Computed values

Q: What does r²SCAN+SOC give for n-type carriers in Al2 Ca1 O7 Sb2 (R32)?
A: The peak τ-scaled power factor σS²/τ at room temperature is 15 ×10¹⁰ W/(m K² s), the peak τ-scaled power factor σS²/τ at 600 K is 29 ×10¹⁰ W/(m K² s) and the peak τ-scaled power factor σS²/τ at 900 K is 42 ×10¹⁰ W/(m K² s).

Task: estimate the DFT-r2SCAN result for YNb3S6 (P63/mcm).
Answer: distance to the convex hull 0.0 meV atom⁻¹, cohesive energy of the solid 5.76 eV atom⁻¹ and mass per unit volume 4.60 g/cm3

Q: What does r²SCAN+rVV10 with HSE06 band edges give for monoclinic As2Se3(010) with a cubic Mg3NF3(100) overlayer?
A: The ΔEv (Mg3NF3 relative to As2Se3) is -0.756 eV and the ΔEc (Mg3NF3 relative to As2Se3) is 2.76 eV.

Task: estimate the DFT-r2SCAN result for Sr2As2S5 (Pca21).
Answer: NN As–S separation 2.20 angstrom and NN Sr–S separation 3.03 angstrom

Task: estimate the DFT-r2SCAN result for Ce6 O12 Si1 (R-3).
Answer: formation enthalpy -3.54 eV atom⁻¹

Q: What does PBEsol, with the gap widened to HSE06's give for zinc-blende BeS (F-43m)?
A: The ion-clamped dielectric constant (Eg increased to the HSE06 value) is 4.9 and the static dielectric constant with the band gap corrected to the HSE06 value is 6.6.

Task: estimate the r²SCAN+rVV10 result for amorphous Si–Ca–O–N (31.1 at.% Si, 8.3 at.% Ca, 41.3 at.% O and 19.4 at.% N) (remark: a learned potential made the glass).
Answer: vibrational specific heat (harmonic, T = 500 K) 0.932 J g⁻¹ K⁻¹ and vibrational specific heat (harmonic, T = 600 K) 0.991 J g⁻¹ K⁻¹

Task: estimate the DFT-r2SCAN result for Hf1 Pd1 (P4/nmm).
Answer: lowest Γ-point phonon frequency excluding acoustic modes (imaginary reported as negative) 104.9 cm-1

Q: What does DFT-r2SCAN give for pyrochlore yttrium dititanate (Fd-3m)?
A: The modulus of rigidity is 111 GPa, the Young's modulus is 281 GPa, the Poisson's ratio σ is 0.27, the mass per unit volume is 4.98 g/cm3, the bulk modulus is 204 GPa and the universal elastic anisotropy (AU) is 0.02.
Measurements on Y2Ti2O7 (Fd-3m) find a density of 5.03 g/cm³ (pyrochlore, directly measured density) and a bulk modulus of 170.7 GPa (single crystal, resonant ultrasound spectroscopy).

Q: What does r²SCAN+rVV10 give for Mg1 Pt1 Se2 (Immm)?
A: The ⟨V_Bader⟩(Mg) is 6.1 Å³, the ⟨V_Bader⟩(Pt) is 25.2 Å³ and the ⟨V_Bader⟩(Se) is 29.5 Å³.

Q: What does r²SCAN+rVV10 give for the Cu1 In1 Se4 Sn1(100) surface (I-4) (Se-terminated, with half a plane of Se and CuInSn beneath)?
A: The outward relaxation of surface Se atoms relative to the slab center is -0.04 angstrom.

Task: estimate the DFT-r2SCAN result for La2 Ni1 Pt4 Si3 (P-4m2).
Answer: magnetization 0.023 T and electron spin polarisation at εF -18 %

Q: What does DFT-r2SCAN give for Ir1 O1 Ti3 (Cmcm)?
A: The NN Ti–O separation is 2.11 angstrom and the NN Ti–Ir separation is 2.59 angstrom.

Task: estimate the DFT-r2SCAN result for HoCuW2O8 (P2/c).
Answer: bulk modulus 86.8 GPa

Task: estimate the r²SCAN with HSE06 band edges result for Zn_{Cu} in stannite CuZn2InSe4 (in the growth that favours it most).
Answer: formation energy with the Fermi level at midgap 0.03 eV

Q: What does DFT-r2SCAN give for Ni5Ga3Sn2 (Cmcm)?
A: The CIELAB lightness L* is 73, the CIELAB a* is 0.00, the CIELAB yellow-blue coordinate b* is 3 and the CIELAB chroma is 3.

Task: estimate the DFT-r2SCAN result for the (112) surface of Mn3NiIr4 (Pmmm) (ending in Mn3NiIr4 over Mn3NiIr4).
Answer: surface energy γ 2.31 J m-2

Task: estimate the DFT-r2SCAN result for Nb6VPt (Pm-3).
Answer: T_Curie 185 K, T_MFA 255 K, ΘCW 255 K and bandwidth of the spin-wave dispersion 184 meV

Q: What does DFT-r2SCAN give for the Al9 Ba1 Co2(30-31) surface (P6/mmm) (no spin)?
A: The surface energy γ is 1.45 J m-2.

Task: estimate the r²SCAN+rVV10 result for potassium tetrachloropalladate(II) (P4/mmm) (at 300 K).
Answer: cutoff frequency for 50% of the phonon heat transport in 100 nm grains 41 cm-1 and cutoff frequency for 90% of the phonon heat transport in 100 nm grains 122 cm-1

Q: What does DFT-r2SCAN give for Cu2 Sn4 Y3 (C2/m)?
A: The formation enthalpy is -0.62 eV atom⁻¹.

Task: estimate the r²SCAN+rVV10 result for amorphous Al70Si30 oxynitride with 25% N (remark: a learned potential made the glass).
Answer: vibrational specific heat (harmonic, T = 500 K) 0.997 J g⁻¹ K⁻¹ and vibrational specific heat (harmonic, T = 600 K) 1.06 J g⁻¹ K⁻¹

Q: What does DFT-HSE06 give for In3 O6 V1 (Ia-3)?
A: The computed electronic band gap is 2.19 eV.

Task: estimate the r²SCAN+D3(BJ)-ATM result for Ag1 Cu2 F8 Sc1 (I-4) (+1.2% biaxial strain in the (001) plane).
Answer: average volume per atom 12.2 Å3/atom